Task: estimate the r²SCAN+U result for trigonal UAl2Ba3O8 [P-3m1, #164].
Answer: magnetization M 0.14 μ_B/atom

Task: estimate the r²SCAN+rVV10 with HSE06 band edges result for the cubic ZrO2(111)/tetragonal ZnF2(100) heterojunction.
Answer: hole barrier from the film into the substrate 1.86 eV and electron barrier from the substrate into the film 0.699 eV

Q: What does PBEsol give for rhombohedral SnCdPb2Se4 [R3m, #160] (under uniaxial strain of +0.8% in the [0001] direction)?
A: The lowest ω_opt(Γ) (< 0 if imaginary) is 43.77 1/cm.

Q: What does PET-OMat-S (machine-learned potential) give for orthorhombic Al4NiPt4Ru [Amm2, #38]?
A: The average volume per atom is 14.9 Å3/atom.

Q: What does BLYP give for hexagonal chromium monohydride?
A: The spin moment of chromium is 0.00 μ_B.

Task: estimate the r2SCAN result for cubic Ti3Ge [Pm-3m, #221].
Answer: DOS at the Fermi level 0.84 per eV per atom

Task: estimate the r²SCAN with HSE06 band edges result for a missing bismuth atom in monoclinic Ta3BiO9 [P21/m, #11] (remark: By its imaginary polar vibration the perfect crystal would distort at 0 K, and these numbers are for the undistorted form).
Answer: unpaired-spin count for q = +1 2 and unpaired-spin count for q = -3 0.00

Task: estimate the r2SCAN result for tetragonal RhTa2B2 [P4/mbm, #127].
Answer: L* value 75, a* 0.00, CIE b* 1 and chroma C* 1

Q: What does r2SCAN give for L10 iron platinum (at 12 GPa)?
A: The lowest ω_opt(Γ) (< 0 if imaginary) is 181.6 1/cm.

Task: estimate the r²SCAN+U+rVV10 result for TiOF [Pmmn].
Answer: effective mass of holes in the a direction 6.0 m0 and effective mass of holes in the b direction 9.0 m0

Experiment gives Mg3BN3 (hexagonal, Mg3BN3(I), low-pressure phase, P63/mmc) a density of 2.4 g/cm³ (calculated from lattice parameters). Experiment gives unstrained Mg3BN3 (P63/mmc) a = 3.545, c = 16.035 Å (diffraction).
Task: estimate the HSE06 result for hexagonal magnesium boron nitride (Mg3BN3) [P63/mmc, #194] (-0.75% (0001) biaxial strain).
Answer: length of lattice vector a 3.507 Å, unit-cell parameter c 16.07 Å, mass density 2.439 g/cm3, mean nearest-neighbour distance 1.734 Å, shortest N–neighbor distance in the first coordination shell 1.336 Å and maximum first-shell bond length around nitrogen 2.042 Å

Q: What does r²SCAN+U give for tetragonal TiHfCrO6 [P42nm, #102]?
A: The unsigned quadrupole coupling constant (QCC) of Hf is 1426 MHz, the highest Hf NQR frequency is 305 MHz, the electric field gradient Vzz at Ti is 2.65 ×10²¹ V/m², the quadrupole asymmetry parameter for titanium is 0.20, the unsigned quadrupole coupling constant (QCC) of Ti is 15.8 MHz and the highest Ti NQR frequency is 3.38 MHz.

Task: estimate the r²SCAN+rVV10 result for an orthorhombic PdF4(100)/tetragonal CdAs2(100) junction.
Answer: work of separation (WoS) 2.58 J m-2, shortest nearest-neighbour distance across the interface 1.82 Å and dipole-induced potential shift at the interface 5.17 eV

Q: What does SevenNet-l3i5+D3(BJ) (machine-learned potential) give for trigonal GaAsSiTe [P3m1, #156]?
A: The formation enthalpy is -0.14 eV atom⁻¹.

Q: What does r2SCAN give for the (010) facet of monoclinic magnesium thiogallate (MgGa2S4) [C2/c, #15] (terminated by MgGa2S4 over 2 S)?
A: The vertical relaxation of surface magnesium (negative towards the centre of the slab) is -0.35 Å and the vertical relaxation of surface gallium (negative towards the centre of the slab) is -0.38 Å.

Task: estimate the r²SCAN+rVV10 result for a cubic MgPd(110)/cubic HfB12(110) junction.
Answer: work of separation (WoS) 2.81 J m-2, shortest nearest-neighbour distance across the interface 2.13 Å and contact potential -0.94 eV